Calculated properties

PET-OMAD-S (machine-learned potential) run on Mo5TaV2 (I4/mmm) finished: volume = 14.9 Å³/atom
r2SCAN+rVV10 run on Ca2Cl9K3Sn (P-3m1) finished: volume = 31.5 Å³/atom
r2SCAN meta-GGA run on HfN2Y (I4_1/amd) finished: volume = 12.9 Å³/atom
r2SCAN meta-GGA run on HfZr2Al4C6 (R-3m) finished: volume = 12.1 Å³/atom
r2SCAN+U run on Br6CdCeK (P-31c) finished: volume = 37.1 Å³/atom
r2SCAN+rVV10 run on AlGeTe (R-3m) finished: volume = 28.0 Å³/atom
r2SCAN meta-GGA run on Hg3MgS2Se2 (Fmm2) finished: volume = 26.9 Å³/atom
PET-OMAD-S (machine-learned potential) run on Al2Ga3N4Sb (R3m) finished: volume = 13.7 Å³/atom
HSE06 hybrid DFT run on Cu3FeTa4 (P4/mmm) finished: volume = 14.8 Å³/atom
r2SCAN meta-GGA run on HfN4YZr2 (R3m) finished: volume = 12.5 Å³/atom
GGA-PBEsol run on LaNi2Si2 (I4/mmm) finished: volume = 15.9 Å³/atom
r2SCAN meta-GGA run on zeta-FeZn13, biaxially strained by +2.4% in the (001) plane finished: volume = 14.3 Å³/atom; vs experiment: unstrained FeZn13 (C2/m): volume = 14.66 Å³/atom (293 K, diffraction)
r2SCAN meta-GGA run on Al3Ga3InP4Sb3 (Cm), biaxially strained by -3% in the (001) plane finished: volume = 23.6 Å³/atom
GGA-PBEsol run on IrY3 (Pnma) finished: volume = 26.0 Å³/atom
r2SCAN meta-GGA run on lithium hexafluorozirconate (C2/c) finished: volume = 10.2 Å³/atom; vs experiment: Li2ZrF6 (P-31m): volume = 11.12 Å³/atom (diffraction)
r2SCAN meta-GGA run on N2NbO4Sr2Ta (I4) finished: volume = 13.3 Å³/atom
r2SCAN meta-GGA run on PdSi3 (P31m), no spin finished: volume = 18.1 Å³/atom
r2SCAN meta-GGA run on CaCd2Zn2Te5 (R3m), -1.5% uniaxial strain along [0001] finished: volume = 33.8 Å³/atom
SevenNet-l3i5 (machine-learned potential) run on KAgMgS2 (P2/c) finished: volume = 26.7 Å³/atom
r2SCAN meta-GGA run on Ru2GeAl (P4/mmm) finished: volume = 13.3 Å³/atom
GGA-PBEsol run on cesium hexachloroniobate(V) (F-43m) finished: volume = 33.6 Å³/atom
r2SCAN meta-GGA run on Rb3PdO2 (P41212) finished: volume = 24.9 Å³/atom
GGA-PBEsol run on Ag4Au2NbS8Ta (P-4m2) finished: volume = 25.9 Å³/atom
PET-OMAD-S (machine-learned potential) run on CdZn5Te6 (P3m1) finished: volume = 29.0 Å³/atom
GGA-PBEsol run on NbRuIrCu (Pmmm) finished: volume = 14.0 Å³/atom
PET-MAD-S 1.6 (machine-learned potential) run on Ga2Te3 (Imm2) finished: volume = 32.0 Å³/atom
GGA-PBEsol run on CdHg2ZnTe4 (I-4), +0.8% biaxial strain in the (001) plane finished: volume = 32.9 Å³/atom
GGA-PBEsol run on Sn2Te5 (C2/m) finished: volume = 33.0 Å³/atom
TPSS run on osmium tetraphosphide (C222_1) finished: volume = 15.7 Å³/atom
SevenNet-l3i5 (machine-learned potential) run on SiVW (I4mm) finished: volume = 13.9 Å³/atom
r2SCAN meta-GGA run on Ce5IrLaSe2 (Amm2) finished: volume = 25.0 Å³/atom
GGA-PBEsol run on Cd3SSe3Sn (R3m) finished: volume = 22.5 Å³/atom